Computed values

* Be2C2Si (P-4m2): r²SCAN ρ 2.87 g/cm3, energy relative to competing phases 241 meV per atom, cohesive energy 5.55 eV per atom
* Mn4NTi4 (R-3m), double counting: fixed, bands: r2scan, kelvin: 600: r2SCAN+DMFT at 600 K with a fixed double counting, paramagnetic gap in the paramagnetic DMFT spectral function 0.0 eV
* Al2O5Zn2 (P21): r²SCAN average volume per atom 10.0 Å³ per atom
* Pb2HgO2BrCl (Cm): HSE calculated min. direct gap 3.47 eV, calculated band gap with SOC 3.04 eV, calculated direct gap E_g,dir with spin-orbit coupling included 3.28 eV
* Na3As-type Na3Sb: HSE06 with spin–orbit coupling Seebeck tensor component S_aa at 600 K without doping -497 uV/K, Seebeck tensor component S_aa at 900 K without doping -344 uV/K, Seebeck coefficient along c at zero doping and T = 600 K -714 uV/K, Seebeck coefficient along c at zero doping and T = 900 K -478 uV/K
* InTe (Fm-3m): GGA-PBEsol average volume per atom 29.2 Å³ per atom [measured: volume = 29.22 Å³/atom (diffraction)]
* AlLa3O6 (Cmc21), mobile electrons: HSE06 with spin–orbit coupling S (900 K, doping 1e+18 cm⁻³) -750 uV/K, S (900 K, doping 1e+19 cm⁻³) -551 uV/K, S (900 K, doping 1e+20 cm⁻³) -355 uV/K, S (900 K, doping 1e+21 cm⁻³) -166 uV/K
* IrZnZr (Pnma): r²SCAN shear modulus G 27 GPa, Young modulus 77 GPa
* monoclinic O2Zr, N_{O}–C_{O} complex: HSE (remark: the host may rearrange around C_O(+4); a level of C_O–N_O may be missing) complex binding energy (> 0 is attractive) for (C_{O}–N_{O})^{+3} from C_{O}^{+4} + N_{O}^{-1} 2.99 eV
* AsAu2Pd8 (P4/mmm): r²SCAN calculated band gap E_g 0.00 eV
* HfNi7 (P-6m2): MACE-MPA-0 (machine-learned potential) average volume per atom 11.9 Å³ per atom
* GaAl5P3As3 (Pm), neutral P-on-As antisite (site 2 of 3), 24-atom cell, from the pure elements: r²SCAN formation enthalpy -0.25 eV
* C10Rb (Im-3): r²SCAN energy above the convex hull 248 meV per atom, cohesive energy 6.79 eV per atom, ρ 2.64 g/cm3 [measured: density = 2.66 g/cm³ (bcc, powder, X-ray Rietveld refinement)]
* Cu2Al2Te3S (C2): r2SCAN+rVV10 and r2SCAN electron Fröhlich parameter α_e 0.206, stabilisation energy of the electron polaron 8.1 meV, electron effective mass including polaronic renormalisation 0.25 m0, Frohlich coupling strength for holes 0.293, polaron binding energy E_p (holes) 12 meV, effective mass of the hole polaron 0.42 m0
* Br5Cs2STa (I4mm): r2SCAN+rVV10 pressure derivative of the band gap -77.8 meV/GPa, calculated derivative of the band gap with respect to ln V 1.21 eV, calculated dE_g^dir/d ln V 1.23 eV, K 15.5 GPa
* Al2CoNi3 (P2/m): HSE (remark: doubtful) ΔH_f -0.53 eV per atom
* spinel MgS4Yb2: r²SCAN Yb 5d orbital occupancy per atom 1.9, Yb 4f orbital occupancy per atom 13.2, occupied Yb 4f band centre relative to the VBM -1.55 eV, S 3p orbital occupancy per atom 4.8, occupied S 3p band centre relative to the VBM -1.74 eV
* Sr4Bi2O (I4mm), holes: r2SCAN with spin–orbit coupling (remark: The undoped crystal's own electrons and holes change the coefficient by 10 μV/K or more up to 10¹⁸ per cm³ at 900 K, and the second set's often at heavier doping and lower temperature too. Those values hang on the gap, and on giving electrons and holes the same relaxation time. r2SCAN usually makes a gap too narrow. HSE06 gives these bands a gap of 0.88 eV) maximum power factor per unit relaxation time (PF/τ) at room temperature 5.0 ×10¹⁰ W/(m K² s), maximum power factor per unit relaxation time (PF/τ) at 600 K 13 ×10¹⁰ W/(m K² s), maximum power factor per unit relaxation time (PF/τ) at 900 K 20 ×10¹⁰ W/(m K² s)
* Ba3InP3 (Pnma): r2SCAN+rVV10 C44 26.7 GPa, C55 22.5 GPa, C66 19.5 GPa
* AlNbW (Imma): GGA-PBEsol electronic density of states near the Fermi level (within about 0.2 eV) 0.645 states/eV per atom, Voigt–Reuss–Hill shear modulus 87.99 GPa, polycrystalline Young's modulus (Hill) 230.7 GPa, directionally averaged bare plasma frequency 3.512 eV, direction-averaged ρλ 15.93 10⁻¹⁶ Ω m², Poisson's ratio (Voigt–Reuss–Hill average) 0.311
* PbLa3VO8 (Cmcm): r²SCAN C44 15.8 GPa, C55 45.9 GPa, C66 33.6 GPa
* BaO6SrWZn (F-43m), (100) slab: r2SCAN+rVV10 (remark: about 1.1 eV more on a face of like energy; the crystal distorts in a learned potential) surface semilocal IP 4.42 eV, semilocal electron affinity χ = E_vac − E_C 1.08 eV
* amorphous Ge5Te85Se10: r2SCAN+rVV10 (remark: a learned potential made the glass; this method failed its lab check; its conductivities tend to be low) AF thermal conductivity at 100 K 0.133 W/(m·K), AF thermal conductivity at 150 K 0.137 W/(m·K), AF thermal conductivity at 200 K 0.139 W/(m·K), AF thermal conductivity at 250 K 0.139 W/(m·K), AF thermal conductivity at 400 K 0.140 W/(m·K), AF thermal conductivity at 500 K 0.140 W/(m·K)
* CsNa2Sb (Fm-3m): MACE-MPA-0 (machine-learned potential) average volume per atom 33.0 Å³ per atom
* C24H22Cl2CoN6O2 (P-1): HSE calculated min. direct gap 3.82 eV
* Ca3InP3 (Pnma), interstitial P: HSE (remark: further charges may be stable) ε(+1/+3) − E_v 0.30 eV, E_c − ε(+1/+3) 1.37 eV, ε(0/+1) − E_v 0.65 eV, E_c − ε(0/+1) 1.03 eV, ε(−1/0) − E_v 1.28 eV, E_c − ε(−1/0) 0.40 eV
* CaCu2In3 (P6/mmm): r²SCAN N(E_F) 0.27 per eV per atom
* Mg2SbSe (R-3m): r²SCAN N(E_F) 0.26 per eV per atom
* ScCo5 (F-43m): r²SCAN shear modulus G 62.6 GPa, Young modulus 167 GPa, Poisson ratio (ν) 0.33, ρ 7.50 g/cm3, K 166 GPa, universal anisotropy index (5G_V/G_R + K_V/K_R − 6) 1.5
* Fe2NbTa3 (P4/mmm): r²SCAN imaginary dielectric function ε_2 (interband only) at 0.5 eV 90, imaginary dielectric function ε_2 (interband only) at 0.75 eV 67, imaginary dielectric function ε_2 (interband only) at 1 eV 61, imaginary dielectric function ε_2 (interband only) at 1.25 eV 43, imaginary dielectric function ε_2 (interband only) at 1.5 eV 33, imaginary dielectric function ε_2 (interband only) at 2 eV 21
* Ti3Mn2Rh (P4/mmm): r²SCAN μ_0M_s 0.092 T, spin polarization at E_F -64 %
* AlCu3 (Pmmm): r²SCAN ω_p 8.55 eV, rms Fermi velocity ⟨v_F²⟩^(1/2) 11.2 ×10⁵ m/s, electrical resistivity times electron MFP 7.70 ×10⁻¹⁶ Ω m², lowest free-carrier plasma energy 8.35 eV, largest principal value of ω_p 8.92 eV, ρ_0λ along the best axis 7.26 ×10⁻¹⁶ Ω m²